Calculated properties

In2V2O7 (space group Cm) by r2SCAN+U -> effective mass of electrons 1.80 m_e
Ba2RuNbO6 (space group Fm-3m) by DFT (r2SCAN) -> 450 nm reflectance 24 %, 550 nm reflectance 27 %, 633 nm reflectance 31 %, 650 nm reflectance 28 %
α-Fe2O3 (space group R-3c) by DFT-PBE -> V/N 10.0 Å^3/atom; vs experiment: volume = 10.09 Å³/atom (diffraction)
AgO4PdPt (space group Imma, No. 74) by DFT (r2SCAN) -> V_zz(Ag) -2.83 ×10²¹ V/m², EFG asymmetry parameter η at the Ag site 0.28